DFT results

Formula & Symmetry & Case & lab value & Functional & Result \\
\hline
cooperite (platinum(II) sulfide) (PtS) & - & under 7.5 GPa pressure & PtS (P42/mmc) at ambient pressure: heat capacity 43.4 J/(mol K) (298.15 K, evaluated table of thermochemical data); PtS (cooperite, P42/mmc) at ambient pressure: standard entropy 13.16 cal/(mol K) (298.15 K) & PBEsol & lowest optical phonon frequency at Γ (imaginary shown as negative) 108.5 1/cm; α$_V$/3 (300 K) 1.895 ppm/K; α$_c$ at 300 K 4.643 ppm/K; Grüneisen parameter at 300 K 0.463; C$_P$(T = 300 K) 42.38 J/(mol K); absolute entropy at 298.15 K 54.90 J/(mol K) \\
C15 CaPd$_2$ & Fd-3m, #227 & - & - & PBEsol & lowest optical phonon frequency at Γ (imaginary shown as negative) 72.47 1/cm; α$_V$/3 (300 K) 11.61 ppm/K; Grüneisen parameter at 300 K 1.734; C$_P$(T = 300 K) 74.04 J/(mol K); absolute entropy at 298.15 K 110.73 J/(mol K) \\
epsilon-iron monosilicide (FeSi) & - & - & linear thermal expansion coefficient 13 10⁻⁶/K (298 K), heat capacity 48.18 J/(mol K) (single crystal, 297.99 K, adiabatic calorimetry), standard entropy 11 cal/(mol K) (298 K) & PBEsol & lowest optical phonon frequency at Γ (imaginary shown as negative) 212.6 1/cm; α$_V$/3 (300 K) 6.909 ppm/K; Grüneisen parameter at 300 K 1.565; C$_P$(T = 300 K) 41.48 J/(mol K); absolute entropy at 298.15 K 36.76 J/(mol K) \\
TaW2 & I4/mmm & - & - & PET-OMAD-S (machine-learned potential) & lowest optical phonon frequency at Γ (imaginary shown as negative) 153.8 1/cm; α$_V$/3 (300 K) 5.295 ppm/K; Grüneisen parameter at 300 K 1.637; C$_P$(T = 300 K) 72.12 J/(mol K); absolute entropy at 298.15 K 103.71 J/(mol K) \\
ilmenite magnesium titanate (MgTiO3) & - & under 7.5 GPa pressure & MgTiO3 (R-3) at ambient pressure: linear thermal expansion coefficient 9.2 10⁻⁶/K (313 to 673 K, commercial dielectric ceramic grade), heat capacity 91.19 J/(mol K) (298 K), standard entropy 74.52 J/(mol K) (298 K) & PBEsol & lowest optical phonon frequency at Γ (imaginary shown as negative) 233.5 1/cm; α$_V$/3 (300 K) 6.141 ppm/K; Grüneisen parameter at 300 K 1.246; C$_P$(T = 300 K) 89.85 J/(mol K); absolute entropy at 298.15 K 70.35 J/(mol K) \\
AlB2-type zirconium diboride (ZrB2) & P6/mmm, #191 & under 5 GPa pressure & ZrB2 (P6/mmm) at ambient pressure: heat capacity 12 cal/(mol K) (293 K); ZrB2 (hexagonal, P6/mmm) at ambient pressure: linear thermal expansion coefficient 6.88 10⁻⁶/K (ceramic), linear thermal expansion coefficient 6.8 10⁻⁶/K (in the basal plane, 298 to 1273 K), linear thermal expansion coefficient 5.9 10⁻⁶/K (along c, 298 to 1273 K) & PET-OMAD-S (machine-learned potential) & lowest optical phonon frequency at Γ (imaginary shown as negative) 454.9 1/cm; α$_V$/3 (300 K) 5.524 ppm/K; in-plane (⊥ c) coefficient of linear thermal expansion at 300 K 3.827 ppm/K; α$_c$ at 300 K 8.918 ppm/K; Grüneisen parameter at 300 K 1.413; C$_P$(T = 300 K) 49.08 J/(mol K) \\
tetragonal BPSe$_4$ & I-4, #82 & - & - & PBEsol & lowest optical phonon frequency at Γ (imaginary shown as negative) 70.52 1/cm; mean electronic dielectric constant ε$_∞$ 8.502; α$_V$/3 (300 K) 9.853 ppm/K; Grüneisen parameter at 300 K 0.537; C$_P$(T = 300 K) 129.30 J/(mol K); absolute entropy at 298.15 K 183.84 J/(mol K) \\
tetragonal Ru$_2$Al$_3$ & I4/mmm, #139 & - & - & PET-OMAD-S (machine-learned potential) & lowest optical phonon frequency at Γ (imaginary shown as negative) 143.1 1/cm; α$_V$/3 (300 K) 8.827 ppm/K; Grüneisen parameter at 300 K 1.748; C$_P$(T = 300 K) 110.70 J/(mol K); absolute entropy at 298.15 K 116.40 J/(mol K) \\
tetragonal Hf$_2$TiN$_3$ & I4/mmm, #139 & - & - & PBEsol & lowest optical phonon frequency at Γ (imaginary shown as negative) 125.2 1/cm; α$_V$/3 (300 K) 5.964 ppm/K; Grüneisen parameter at 300 K 1.700; C$_P$(T = 300 K) 117.90 J/(mol K); absolute entropy at 298.15 K 120.96 J/(mol K) \\
tetragonal W$_2$Al$_3$ & I4/mmm, #139 & - & - & PBEsol & lowest optical phonon frequency at Γ (imaginary shown as negative) 111.8 1/cm; α$_V$/3 (300 K) 7.169 ppm/K; Grüneisen parameter at 300 K 1.412; C$_P$(T = 300 K) 114.60 J/(mol K); absolute entropy at 298.15 K 138.95 J/(mol K) \\
trigonal ordered Cd$_{0.5}$Mg$_{0.5}$S & P3m1, #156 & - & - & PBEsol & lowest optical phonon frequency at Γ (imaginary shown as negative) 59.72 1/cm; α$_V$/3 (300 K) 3.592 ppm/K; in-plane (⊥ c) coefficient of linear thermal expansion at 300 K 4.475 ppm/K; α$_c$ at 300 K 1.825 ppm/K; Grüneisen parameter at 300 K 0.405; C$_P$(T = 300 K) 45.20 J/(mol K) \\
Pt2Ga3 & P-3m1 & - & - & PET-OMAD-S (machine-learned potential) & lowest optical phonon frequency at Γ (imaginary shown as negative) 84.76 1/cm; α$_V$/3 (300 K) 12.35 ppm/K; Grüneisen parameter at 300 K 2.079; C$_P$(T = 300 K) 122.90 J/(mol K); absolute entropy at 298.15 K 199.95 J/(mol K) \\
Cu3Au-type ScPt$_3$ & - & - & - & PET-OMAD-S (machine-learned potential) & lowest optical phonon frequency at Γ (imaginary shown as negative) 127.2 1/cm; α$_V$/3 (300 K) 11.24 ppm/K; Grüneisen parameter at 300 K 2.646; C$_P$(T = 300 K) 97.72 J/(mol K); absolute entropy at 298.15 K 143.64 J/(mol K) \\
orthorhombic TaW$_2$Mo & Pmmm, #47 & - & - & PBEsol & lowest optical phonon frequency at Γ (imaginary shown as negative) 144.4 1/cm; α$_V$/3 (300 K) 4.630 ppm/K; Grüneisen parameter at 300 K 1.610; C$_P$(T = 300 K) 95.92 J/(mol K); absolute entropy at 298.15 K 127.56 J/(mol K) \\
scheelite-type calcium molybdate (CaMoO4) & - & - & linear thermal expansion coefficient 15.9 10⁻⁶/K (scheelite, polycrystal, 298 to 1123 K, dilatometry), Grüneisen parameter 0.884 (293 K, Hill average from single-crystal elastic constants), heat capacity 114.3 J/(mol K) (298.15 K, low-temperature calorimetry), standard entropy 122.6 J/(mol K) (single crystal, 298 K) & PET-OMAD-S (machine-learned potential) & lowest optical phonon frequency at Γ (imaginary shown as negative) 104.3 1/cm; α$_V$/3 (300 K) 14.44 ppm/K; Grüneisen parameter at 300 K 1.413; C$_P$(T = 300 K) 116.28 J/(mol K); absolute entropy at 298.15 K 124.92 J/(mol K) \\
cubic YPb$_3$ & Pm-3m, #221 & - & - & PBEsol & lowest optical phonon frequency at Γ (imaginary shown as negative) 67.83 1/cm; α$_V$/3 (300 K) 19.70 ppm/K; Grüneisen parameter at 300 K 2.227; C$_P$(T = 300 K) 104.40 J/(mol K); absolute entropy at 298.15 K 219.56 J/(mol K) \\
trigonal ordered Cd$_{0.5}$Hg$_{0.5}$S & P3m1, #156 & - & - & PBEsol & lowest optical phonon frequency at Γ (imaginary shown as negative) 32.74 1/cm; α$_V$/3 (300 K) 3.173 ppm/K; in-plane (⊥ c) coefficient of linear thermal expansion at 300 K 2.474 ppm/K; α$_c$ at 300 K 4.572 ppm/K; Grüneisen parameter at 300 K 0.375; C$_P$(T = 300 K) 46.68 J/(mol K) \\
orthorhombic calcium chloride (CaCl2) & Pnnm, #58 & - & linear thermal expansion coefficient 22.3 10⁻⁶/K (300 to 463 K), heat capacity 72.61 J/(mol K) (orthorhombic C35, 298 K), standard entropy 104.6 J/(mol K) & PBEsol & lowest optical phonon frequency at Γ (imaginary shown as negative) 41.59 1/cm; α$_V$/3 (300 K) 22.95 ppm/K; Grüneisen parameter at 300 K 1.032; C$_P$(T = 300 K) 72.42 J/(mol K); absolute entropy at 298.15 K 111.51 J/(mol K) \\
rhombohedral antimony (Sb) & - & under 1 GPa pressure & Sb (R-3m) at ambient pressure: linear thermal expansion coefficient 11.4 10⁻⁶/K; Sb (rhombohedral, R-3m) at ambient pressure: Grüneisen parameter 0.95 (293 K), standard entropy 10.88 cal/(mol K); Sb (trigonal, R-3m) at ambient pressure: heat capacity 25 J/(mol K) (300 K) & PBEsol & lowest optical phonon frequency at Γ (imaginary shown as negative) 81.67 1/cm; α$_V$/3 (300 K) 9.152 ppm/K; Grüneisen parameter at 300 K 0.956; C$_P$(T = 300 K) 24.75 J/(mol K); absolute entropy at 298.15 K 45.60 J/(mol K) \\
half-Heusler LiInSn & - & - & - & PET-OMAD-S (machine-learned potential) & lowest optical phonon frequency at Γ (imaginary shown as negative) 148.1 1/cm; α$_V$/3 (300 K) 20.88 ppm/K; Grüneisen parameter at 300 K 1.507; C$_P$(T = 300 K) 73.35 J/(mol K); absolute entropy at 298.15 K 118.98 J/(mol K) \\
trigonal ordered In$_{0.5}$Al$_{0.5}$N & P3m1, #156 & - & - & PBEsol & lowest optical phonon frequency at Γ (imaginary shown as negative) 142.6 1/cm; α$_V$/3 (300 K) 3.667 ppm/K; in-plane (⊥ c) coefficient of linear thermal expansion at 300 K 4.333 ppm/K; α$_c$ at 300 K 2.337 ppm/K; Grüneisen parameter at 300 K 0.774; C$_P$(T = 300 K) 35.72 J/(mol K) \\
hexagonal SrZn$_5$ & P6/mmm, #191 & - & - & PBEsol & lowest optical phonon frequency at Γ (imaginary shown as negative) 94.52 1/cm; α$_V$/3 (300 K) 21.78 ppm/K; in-plane (⊥ c) coefficient of linear thermal expansion at 300 K 25.09 ppm/K; α$_c$ at 300 K 15.16 ppm/K; Grüneisen parameter at 300 K 1.883; C$_P$(T = 300 K) 151.92 J/(mol K) \\
γ-VH2 & Fm-3m & - & - & PBEsol & lowest optical phonon frequency at Γ (imaginary shown as negative) 1210 1/cm; α$_V$/3 (300 K) 4.882 ppm/K; Grüneisen parameter at 300 K 1.124; C$_P$(T = 300 K) 27.171 J/(mol K); absolute entropy at 298.15 K 26.853 J/(mol K) \\
rhombohedral Li$_3$Ga$_2$ & R-3m, #166 & - & - & PBEsol & lowest optical phonon frequency at Γ (imaginary shown as negative) 131.3 1/cm; α$_V$/3 (300 K) 27.30 ppm/K; in-plane (⊥ c) coefficient of linear thermal expansion at 300 K 25.42 ppm/K; α$_c$ at 300 K 31.05 ppm/K; Grüneisen parameter at 300 K 1.350; C$_P$(T = 300 K) 113.80 J/(mol K) \\